DFT results

Ga<sub>2</sub>AlAsSe<sub>3</sub> (space group Cm); DFT-PBEsol; calculated min. direct gap 0.493 eV
CuSbSe(010) surface (space group Pnma), slab thickness = 6.1 Å; DFT-r2SCAN; calculated min. direct gap 0.658 eV
ordered Cs<sub>0.5</sub>Rb<sub>0.5</sub>VN<sub>2</sub> (space group F-43m), under uniaxial strain of -2% in the [110] direction; AM05; calculated min. direct gap 0.487 eV
InSiTe3 (space group P-31m); rVV10 (remark: doubtful: the gap is so narrow that the bands may be crossed or inverted); calculated min. direct gap 0.495 eV
YTeF (space group P6<sub>3</sub>mc), lattice fixed to that of YSeF; DFT-HSE06; calculated min. direct gap 2.436 eV
ordered AlP<sub>0.6</sub>As<sub>0.2</sub>Sb<sub>0.2</sub> (space group R3m); DFT-r2SCAN; calculated min. direct gap 1.154 eV
ordered Si<sub>0.5</sub>Ge<sub>0.375</sub>Sn<sub>0.125</sub> (space group P3m1); DFT-HSE06; calculated min. direct gap 0.437 eV
Sr<sub>2</sub>B<sub>2</sub>O<sub>5</sub> (space group Immm); mBEEF; calculated min. direct gap 3.537 eV
CH3SiNO (space group Pnma), at 6 GPa; MN15-L; calculated min. direct gap 6.264 eV
Ga3TeSeS (space group Cm); HSE06+D3; calculated min. direct gap 1.802 eV
SrO<sub>2</sub> (space group Pa-3); vdW-DF-C09; calculated min. direct gap 2.915 eV
Mg3BN3 (space group P63/mmc), -3% biaxial strain in the (0001) plane; DFT-r2SCAN; calculated min. direct gap 2.181 eV
TlHfS<sub>2</sub>F (space group P2<sub>1</sub>/m); DFT-PBEsol; calculated min. direct gap 1.140 eV
C<sub>7</sub>H<sub>8</sub>As<sub>2</sub>O<sub>2</sub> (space group Cc); AK13; calculated min. direct gap 1.561 eV
ordered In<sub>0.75</sub>Ga<sub>0.25</sub>P<sub>0.75</sub>Sb<sub>0.25</sub> (space group Pmm2); SCAN0; calculated min. direct gap 1.460 eV
InGa<sub>2</sub>P<sub>2</sub>As (space group I-4m2), +3.6% biaxial strain parallel to (001); SCAN0; calculated min. direct gap 1.794 eV
ordered Hf<sub>0.75</sub>Ti<sub>0.25</sub>O<sub>2</sub> (space group Cmmm), lattice fixed to that of Hf<sub>3</sub>ZrO<sub>8</sub>; evGW0@r2SCAN; calculated min. direct gap 3.492 eV
IrSnTe (space group P2<sub>1</sub>/c), -3% biaxial strain parallel to (001); DFT-HSE06; calculated min. direct gap 1.024 eV
In2AlP2As (space group Cm); DFT-HSE06; calculated min. direct gap 1.628 eV
ordered AlTe<sub>0.5</sub>Se<sub>0.25</sub>S<sub>0.25</sub> (space group R3m); B1WC; calculated min. direct gap 2.199 eV
La2CrO6 (space group C2/c), (001) surface, 12.0 Å film; HISS+SOC; calculated min. direct gap 3.783 eV [experiment: bulk La2CrO6 (C2/c): band gap 2.39 eV (powder, diffuse reflectance absorption edge)]
LaZrSbO6 (space group P312); M06-SX; calculated min. direct gap 5.484 eV
NaLi<sub>2</sub>Zr<sub>3</sub>Rh<sub>3</sub>Sn<sub>3</sub> (space group Imm2), at p = 3 GPa; DFT-HSE06; calculated min. direct gap 1.821 eV
MgZn2WO6 (space group R3); DFT-HSE06; calculated min. direct gap 4.582 eV; directional harmonic mean hole mass ⟨1/m<sub>h</sub>*⟩⁻¹ 1.674 mₑ